{"formula": "tetragonal AgIr₂F₁₁", "sg": "I4/mcm", "xc": "HSE06", "maximum magnitude of the atomic-sphere moment μ(Ir) [μ_B]": 0.92, "maximum magnitude of the atomic-sphere moment μ(F) [μ_B]": 0.11}
{"formula": "rhombohedral CaSb₂Te₄", "sg": "R3̄m", "xc": "r²SCAN+rVV10", "ratio of bulk to shear moduli (K/G)": 1.61, "longitudinal speed of sound [km s⁻¹]": 3.21, "transverse sound velocity [km s⁻¹]": 1.87, "Debye-averaged speed of sound [km s⁻¹]": 2.07, "θ_D [K]": 192, "minimum lattice thermal conductivity [W/(m·K)]": 0.38}
{"formula": "Cu2GaScO4", "sg": "P-3m1", "case": "on the lattice of Cu2GaAlO4", "xc": "rSCAN", "calculated band-gap energy [eV]": 1.81}
{"formula": "CsAuHgTeSe", "sg": "Pmma", "case": "2 + 2 superlattice", "xc": "vdW-DF3-opt2", "remark": "doubtful: it includes the strain energy of another functional's geometry", "E_f [eV per atom]": -0.47}
{"formula": "orthorhombic CoP", "sg": "Pnma", "xc": "r²SCANh", "spin moment of cobalt [μ_B]": 0.36}
{"formula": "Fm-3m Pd(111) on Pnma CuSbS2(001)", "xc": "r²SCAN+rVV10", "shortest interfacial contact distance [Å]": 2.40, "interface dipole Δ [eV]": 1.15}
{"formula": "Y3Rh2AgIn3", "sg": "P-62m", "xc": "r²SCAN", "volume [Å3/atom]": 21.7}
{"formula": "tetragonal ZrO₂", "case": "nickel interstitial", "xc": "DD-RSH-CAM", "remark": "further charges may be stable", "trap level E_t − E_v (2+/+) [eV]": 5.12, "trap depth E_c − E_t (2+/+) [eV]": 1.53}
{"formula": "gamma-MnS", "case": "pressure: 1.5 GPa", "experiment": "MnS (F-43m) at ambient pressure: volume 21.95 Å³/atom (diffraction)", "xc": "PBEsol", "remark": "not the ground state", "volume [Å3/atom]": 20.6}
{"formula": "orthorhombic Sc₂ZrNi₄Ge₄", "sg": "Immm", "xc": "r²SCAN", "shear modulus G [GPa]": 90.2, "modulus of elasticity in tension [GPa]": 225, "negative ratio of transverse to axial strain": 0.25, "mass density [g/cm^3]": 7.16, "bulk modulus B [GPa]": 148, "A^U": 0.05}
{"formula": "rhombohedral Cu₆Zn₈Al", "sg": "R3̄", "xc": "r²SCAN", "spectral width of the indefinite-permittivity range [eV]": 0.00, "average interband contribution to Im(ε) in the 800–2500 nm range": 18}
{"formula": "triclinic ordered In₀.₂₅Ga₁.₇₅O₃", "sg": "P1̄", "xc": "r²SCANh", "volume [Å3/atom]": 10.8}
{"formula": "orthorhombic GaAl₂B₂P₃N₂", "sg": "Imm2", "xc": "r²SCAN", "remark": "doubtful: the cell and its end members may not have kept one structure", "ΔH_mix relative to GaAl₂B₂N₅ (Imm2) and GaAl₂B₂P₅ (Imm2) [meV atom⁻¹]": 427.0}
{"formula": "tetragonal La₂Pd₃PtP₄", "sg": "P4̄m2", "xc": "r²SCAN", "E_f [eV per atom]": -1.07}
{"formula": "monoclinic Rb₃Na₂NpO₆", "sg": "C2/m", "xc": "r²SCAN", "E_f [eV per atom]": -2.18}
{"formula": "MgCoO2", "sg": "P21/m", "case": "at 600 K", "xc": "r²SCAN+U", "frequency at which the normalised accumulated lattice thermal conductivity reaches 50% [cm⁻¹]": 93, "frequency at which the normalised accumulated lattice thermal conductivity reaches 90% [cm⁻¹]": 316}
{"formula": "D019 TiCo₃", "sg": "P6₃/mmc", "experiment": "TiCo3 (Pm-3m): volume 11.80 Å³/atom (diffraction)", "xc": "r²SCAN", "volume [Å3/atom]": 11.6}
{"formula": "monoclinic PdV₂Se₆", "sg": "C2/m", "xc": "r²SCAN+rVV10", "DOS(E_F) [per eV per atom]": 0.25}
{"formula": "rhombohedral Sr₂RhCu", "sg": "R3m", "xc": "r²SCAN+rVV10", "remark": "metallic, and in good metals electrons carry most of the heat", "ratio of bulk to shear moduli (K/G)": 2.38, "longitudinal speed of sound [km s⁻¹]": 3.12, "transverse sound velocity [km s⁻¹]": 1.62, "Debye-averaged speed of sound [km s⁻¹]": 1.81, "θ_D [K]": 173, "minimum lattice thermal conductivity [W/(m·K)]": 0.36}
{"formula": "monoclinic PdAs₂", "sg": "C2/c", "case": "for T = 600 K", "xc": "r²SCAN", "κ_L [W/(m·K)]": 9.7, "lattice thermal conductivity κ_l in the absence of isotopic disorder [W/(m·K)]": 9.8, "lattice contribution to the thermal conductivity with 100 nm grains [W/(m·K)]": 5.6, "lattice thermal diffusivity [mm²/s]": 4.8, "volumetric specific heat at constant volume [MJ/(m³ K)]": 2.04, "heat-capacity-weighted anharmonic linewidth-to-frequency ratio in percent": 1.1}
{"formula": "cubic Ba₂CoPO₆", "sg": "Fm3̄m", "case": "ferromagnetic (111) planes stacked antiferromagnetically", "xc": "r²SCAN", "magnetic moment per atom [μB per atom]": 0.00}
{"formula": "SrRh4B", "sg": "P6/mmm", "xc": "r²SCAN", "unscreened intraband plasma energy [eV]": 3.82, "lowest bare plasma energy over all polarisations [eV]": 3.75, "localized surface plasmon resonance quality factor −ε_1/ε_2 at 633 nm": 0.29, "solar absorptance at zero transmittance [%]": 35, "light transmittance τ_v of a 10 nm layer [%]": 20, "spectral width of the indefinite-permittivity range [eV]": 0.00}
{"formula": "grossite (CaAl₄O₇)", "case": "p-type carriers", "xc": "r²SCAN with spin–orbit coupling", "highest power factor normalised by the relaxation time at 300 K [×10¹⁰ W/(m K² s)]": 13, "highest power factor normalised by the relaxation time at 600 K [×10¹⁰ W/(m K² s)]": 19, "highest power factor normalised by the relaxation time at 900 K [×10¹⁰ W/(m K² s)]": 21}
{"formula": "tetragonal Tl₂SnTe", "sg": "I4̄2d", "xc": "PBEsol+D3", "E_f [eV per atom]": 0.06}